Computed values

a Pourbaix diagram (r2SCAN, with tabulated energies of ions and oxides) predicts that BiO2 (space group P6_3/mmc) (pH: 7) has a Pourbaix decomposition energy at pH 7 and 1.23 V of 0.38 eV per atom, a mole fraction of constituent elements other than O and H leached or evolved as gas at 1.23 V, pH 7 of 0.00 % and a PBR based on oxygen-containing solid products (pH 7, 1.23 V) of 0.4.